Computed values

Formula	Space group	System	Method	Remark	Result	experiment
TaNa2H5	No. 166	-	r2SCAN meta-GGA	-	calculated band gap 0.00 eV	-
CsHSO4·H2O	P1	-	HSE06 hybrid DFT	-	calculated band gap 7.23 eV	-
AlBeIrRh	No. 139	-	r2SCAN meta-GGA	-	mass density 11.36 g cm⁻³; cohesive energy 5.86 eV per atom; density of states at the Fermi level 0.21 per eV per atom	-
Ni2YB2C	No. 139	under biaxial strain of -3% in the (001) plane, other dimensions fixed	DFT (PBEsol)	-	resistivity ρ at 300 K 28.0 micro-ohm cm	unstrained Ni2YB2C (I4/mmm): resistivity = 50 μΩ cm (polycrystal, 300 K, four-probe)
Al3Cu2Ru	No. 123	-	DFT (PBEsol)	-	ΔHf -0.42 eV per atom	-
AuCu3-type In3Sc	No. 221	-	DFT (PBEsol)	-	bulk modulus B 66 GPa	-
ordered HfS1.75Se0.25	No. 156	-0.75% biaxial strain parallel to (0001)	PBE+D3(BJ)	doubtful	total (electronic + ionic) dielectric constant 32.1	-
Rb4CdAs2	R-3m	-	r2SCAN+rVV10	-	mass density 3.41 g cm⁻³; ΔE vs. competing phases -43 meV atom⁻¹; cohesive energy 2.05 eV per atom	-
HfSnC2	P-4m2	-	PET-MAD-S 1.6 (machine-learned potential)	-	softest optical mode frequency at q = 0 (negative if unstable) 129.5 cm⁻¹	-
Au8Ca	No. 162	-	r2SCAN meta-GGA	-	mass density 16.27 g cm⁻³; cohesive energy 3.50 eV per atom; density of states at the Fermi level 0.29 per eV per atom	-
Zr5Ge3	No. 193	spin-unpolarized	r2SCAN meta-GGA	-	calculated band gap 0.00 eV	Zr5Ge3 (P63/mcm): band gap = 0 eV (metallic, no gap)
AcS	No. 225	-	r2SCAN meta-GGA	-	ΔHf -2.30 eV per atom	-
ordered ZnTe0.75Se0.25	No. 215	-	vdW-DF-cx	-	hole effective mass (harmonic mean over directions) 0.189 m_e; VRH shear modulus G 23.73 GPa; Young's modulus (Voigt–Reuss–Hill average) 62.40 GPa; highest zone-center phonon frequency of the computed cell 209.1 cm⁻¹; alloy formation enthalpy from the F-43m parent compounds ZnSe and ZnTe 15.51 meV atom⁻¹; Poisson's ratio νH in the Hill approximation 0.315	-
Pd2TiLi	No. 139	-	r2SCAN meta-GGA	-	ΔE vs. competing phases 15 meV atom⁻¹; density of states at the Fermi level 0.55 per eV per atom	-
orthorhombic tridymite (SiO2)	No. 20	-	RPBE	doubtful	hole effective mass (harmonic mean over directions) 2.761 m_e	-
SnPd2Th	No. 225	spin-unpolarized	r2SCAN meta-GGA	-	average volume per atom 21.1 Å^3/atom	-